Ca2Mg4SSe5 (P-1, triclinic); GW (G₀W₀@HSE06); calculated band gap E_g: 4.09 eV
Bi3Mg (Imm2, orthorhombic); r2SCAN+rVV10; electric field gradient V_zz at Mg: 0.82 ×10²¹ V/m²; electric field gradient asymmetry η at the magnesium nucleus: 0.00; abs(C_Q) for Mg: 3.95 MHz; highest-frequency Mg NQR line: 1.18 MHz
Sb2Se3 (P21/m, monoclinic); GGA-PBEsol; K_0: 26 GPa [experimental value: Sb2Se3 (Pnma): bulk modulus 30 GPa (powder, pressure-volume equation of state)]
Ga3AlAsSb3 (Pmm2); HSE; calculated band gap E_g: 0.85 eV
Ba2NiF6, (0001) film, about 9 Å thick (on the ordered crystal's own axes), with Pb for the outermost Ba; rVV10; electron affinity χ: 3.65 eV
Br4CdCsTl (P21/m, monoclinic); r2SCAN+rVV10; electric field gradient V_zz at Cs: 2.80 ×10²¹ V/m²; electric field gradient asymmetry η at the cesium nucleus: 0.88; abs(C_Q) for Cs: 0.232 MHz; highest-frequency Cs NQR line: 0.046 MHz; electric field gradient V_zz at Tl: -6.97 ×10²¹ V/m²; electric field gradient asymmetry η at the thallium nucleus: 0.80
Cu4Pt3 (R3m, rhombohedral); MEAM (force field); atomic volume: 13.5 Å³/atom
CaCl8Na2Ru (P2/m, monoclinic); r2SCAN+rVV10; avg. Bader vol. (Na): 9.2 Å³; avg. Bader vol. (Ca): 13.6 Å³; avg. Bader vol. (Ru): 12.6 Å³; avg. Bader vol. (Cl): 31.6 Å³
Au2BeS4Si (I222, orthorhombic); r²SCAN; magnetization M: 0.00 μ_B/atom
I4O12Sn (P-1, triclinic); r2SCAN+rVV10; ω_max: 882 cm-1; highest Γ-point LO phonon wavenumber: 881 cm-1; arithmetic mean of the phonon frequencies: 349 cm-1; equivalent Debye temperature for the first phonon frequency moment: 670 K; widest gap in the phonon density of states: 93 cm-1; phonon zero-point energy E_ZP: 64.9 meV/atom
BaCuPtSb2 (P4/nmm, tetragonal); r²SCAN; elastic constant C11: 114 GPa; elastic constant C12: 55.1 GPa; elastic constant C13: 57.5 GPa; elastic constant C33: 121 GPa; elastic constant C44: 34.9 GPa; elastic constant C66: 34.1 GPa
Au6CuIn2Pd (P3m1, trigonal), superlattice with 1/1 periodicity; r²SCAN; D(E) averaged from about 0.4 eV below to about 0.4 eV above E_F: 0.339 states/eV per atom
GeMn5Po3 (P4/nmm, tetragonal); r2SCANh; E_g (r2SCANh): 1.04 eV; r²SCANh direct–fundamental gap difference: 0.15 eV
Mo2NbPt8V (Fmmm, orthorhombic); PET-OMat-S (machine-learned potential); maximum zone-centre phonon frequency ω_max of the modelled cell: 235.3 cm-1; mixing energy relative to NbMoPt4 and VMoPt4 in the Pmmm structure: 1.097 meV/atom
V2Nb2CN3 (Amm2); r²SCAN; intrinsic resistivity at 300 K: 32.6 micro-ohm cm
GaMnV (I4mm, tetragonal), -0.75% uniaxial deformation along [001]; HSE; frequency of the lowest Γ-point optical mode (negative values denote imaginary frequencies): 198.0 cm-1
B2FeO4 (P-1, triclinic); r2SCAN+U; elastic constant C11: 443 GPa; elastic constant C12: 114 GPa; elastic constant C13: 133 GPa; elastic constant C22: 283 GPa; elastic constant C23: 117 GPa; elastic constant C33: 232 GPa
defect chalcopyrite Al2Se4Zn, electrons; r2SCAN with spin–orbit coupling; Seebeck coefficient α for a doping density of 1e+18/cm³ at 300 K: -302 μV K⁻¹; Seebeck coefficient α for a doping density of 1e+19/cm³ at 300 K: -128 μV K⁻¹; Seebeck coefficient α for a doping density of 1e+20/cm³ at 300 K: -37 μV K⁻¹
AsClSe (P3m1, trigonal), pressurized to 1 GPa; LDA (remark: without LO-TO splitting); top zone-centre optical mode: 284 cm-1
ScZrTi2Bi2 (I4mm); r²SCAN; logarithmic volume derivative of the magnetic moment: 2.34; B: 90.7 GPa
LaMgFe2O6 (P1); r2SCAN+U; electron effective mass m_e* at 6° to [110]: 0.28 mₑ; m_e* at 3° from c: 1.1 mₑ; electron effective mass m_e* at 8° to [1−10]: 1.9 mₑ
Au2Ho (I4/mmm, tetragonal); MACE-MPA-0 (machine-learned potential); atomic volume: 21.1 Å³/atom [experimental value: volume 20.15 Å³/atom (diffraction)]
Ag4BrF15Rb4 (Cm, monoclinic); r²SCAN; magnetization M: 0.00 μ_B/atom
BaCuInSn (R3m, rhombohedral); rev-vdW-DF2; atomic volume: 29.5 Å³/atom
CeO6Sr2Tc (P21/c, monoclinic); HSE; calculated band gap E_g: 2.49 eV
SbF3 (Ama2); HSE; calculated band gap E_g: 5.76 eV [experimental value: optical gap 4.3 eV (UV-vis-NIR absorption edge)]
CuMo3Ru2 (P4/mmm, tetragonal); GGA-PBEsol; intrinsic resistivity at 300 K: 17.9 micro-ohm cm
BrLaO (P4/nmm, tetragonal), electrons; r2SCAN with spin–orbit coupling; Seebeck coefficient α for a doping density of 1e+18/cm³ at 600 K: -572 μV K⁻¹; Seebeck coefficient α for a doping density of 1e+19/cm³ at 600 K: -375 μV K⁻¹; Seebeck coefficient α for a doping density of 1e+20/cm³ at 600 K: -188 μV K⁻¹; Seebeck coefficient α for a doping density of 1e+21/cm³ at 600 K: -48 μV K⁻¹
AlFrO2 (Fd-3m, cubic); r²SCAN; atomic volume: 17.2 Å³/atom
Pt3Cu3Al2 (Pmmm); r²SCAN; ρλ product along the least favorable axis: 22.7 ×10⁻¹⁶ Ω m²
NbPt2 (P6/mmm, hexagonal), pressurized to 12 GPa; vdW-DF-cx; frequency of the lowest Γ-point optical mode (negative values denote imaginary frequencies): 44.84 cm-1
HfMn3 (P3m1, trigonal); r²SCAN; average formation energy E_f for a vacancy set: 2.07 eV